{"compound": "Cs₂CdSnBr₆", "space_group": "Fm3̄m", "method": "r2SCAN+rVV10", "volume per atom [Å^3/atom]": 36}
{"compound": "BaY₂Se₃", "space_group": "P3̄m1", "system": "C2/m-ordered", "method": "r²SCAN", "volume per atom [Å^3/atom]": 27}
{"compound": "BiMoO₄", "space_group": "P2₁/c", "method": "r²SCAN", "volume per atom [Å^3/atom]": 14}
{"compound": "Sc5Hf3N8", "space_group": "R-3m", "method": "r²SCAN", "volume per atom [Å^3/atom]": 11}
{"compound": "RbCuSe", "space_group": "P-6m2", "method": "r2SCAN+rVV10", "volume per atom [Å^3/atom]": 26}
{"compound": "Fr₂NaLiS₂", "space_group": "P4̄m2", "method": "HSE", "volume per atom [Å^3/atom]": 30}
{"compound": "ordered Hf₀.₅Zr₀.₅Mn₂", "space_group": "F4̄3m", "method": "r²SCAN", "remark": "doubtful", "volume per atom [Å^3/atom]": 15}
{"compound": "SrAg₃Se₃", "space_group": "R3̄", "method": "r2SCAN+rVV10", "volume per atom [Å^3/atom]": 25}
{"compound": "MoIr", "space_group": "P4/mmm", "method": "r²SCAN", "volume per atom [Å^3/atom]": 15, "expt.": "MoIr (Pmma): volume = 14.64 Å³/atom (diffraction)"}
{"compound": "YRhP", "space_group": "P6̄2m", "method": "r²SCAN", "volume per atom [Å^3/atom]": 17}
{"compound": "SrZnSb2", "space_group": "P4/nmm", "method": "r2SCAN+rVV10", "volume per atom [Å^3/atom]": 27, "expt.": "SrZnSb2 (Pnma): volume = 28.08 Å³/atom (diffraction)"}
{"compound": "C14H16CdN10O8", "space_group": "P-1", "method": "r2SCAN+rVV10", "volume per atom [Å^3/atom]": 10}
{"compound": "Ge₂Ga₂Te₅", "space_group": "P3̄m1", "method": "r2SCAN+rVV10", "volume per atom [Å^3/atom]": 27}
{"compound": "NiTaNb₂W₄", "space_group": "C2/m", "method": "GGA-PBEsol", "volume per atom [Å^3/atom]": 16}
{"compound": "Nb₂MoTe₂Se₄", "space_group": "R3m", "method": "r2SCAN+rVV10", "volume per atom [Å^3/atom]": 24}
{"compound": "ordered In₂S₀.₅Se₀.₅", "space_group": "C2/m", "method": "GGA-PBEsol", "volume per atom [Å^3/atom]": 25}
{"compound": "Sr₃CaHg", "space_group": "Cm", "method": "r²SCAN", "volume per atom [Å^3/atom]": 44}
{"compound": "CuNi₅Se₈", "space_group": "F4̄3m", "method": "r²SCAN", "volume per atom [Å^3/atom]": 18}
{"compound": "ordered Ba₀.₅Ca₀.₅As", "space_group": "P6̄m2", "system": "uniaxial strain ∥ [11̄00]: -2%", "method": "optB88-vdW", "volume per atom [Å^3/atom]": 31}
{"compound": "CuInS₂", "space_group": "R3m", "method": "vdW-DF2", "volume per atom [Å^3/atom]": 24, "expt.": "CuInS2 (I-42d): volume = 21.04 Å³/atom (diffraction)"}
{"compound": "Ta₂NiTe₆", "space_group": "C2/m", "method": "r2SCAN+rVV10", "volume per atom [Å^3/atom]": 27}
{"compound": "Ti₂Rh₃Ga", "space_group": "P3̄m1", "method": "r²SCAN", "volume per atom [Å^3/atom]": 14}
{"compound": "Mg₄Rh₅In", "space_group": "R3̄m", "method": "r²SCAN", "volume per atom [Å^3/atom]": 15}
{"compound": "Ag6CdIn", "space_group": "P4/mmm", "method": "r²SCAN", "volume per atom [Å^3/atom]": 18}
{"compound": "Rb₂BeSiTe₂Se₂", "space_group": "C2/c", "method": "r2SCAN+rVV10", "volume per atom [Å^3/atom]": 32}
{"compound": "Tl₂Pt(CN)₄", "space_group": "P2₁/c", "method": "r²SCAN", "volume per atom [Å^3/atom]": 20, "expt.": "volume = 19.66 Å³/atom (diffraction)"}
{"compound": "Sc₄PdAg₃", "space_group": "P4/mmm", "method": "PET-OMAD-S (machine-learned potential)", "volume per atom [Å^3/atom]": 19}
{"compound": "SrMg₄Cu₂", "space_group": "P4₂/mnm", "method": "r²SCAN", "volume per atom [Å^3/atom]": 22}
{"compound": "Rb4CaPu3O8", "space_group": "R-3m", "method": "r2SCAN+U", "volume per atom [Å^3/atom]": 18}
{"compound": "MnZnGa₄O₈", "space_group": "F4̄3m", "method": "r²SCAN", "volume per atom [Å^3/atom]": 11}
{"compound": "zincblende MgTe", "system": "uniaxial strain ∥ [110]: +2%", "method": "GGA-PBEsol", "volume per atom [Å^3/atom]": 34, "expt.": "unstrained MgTe (P63mc): volume = 33.00 Å³/atom (diffraction)"}
{"compound": "Ti5Si2Sb", "space_group": "I4/mcm", "method": "r²SCAN", "volume per atom [Å^3/atom]": 16}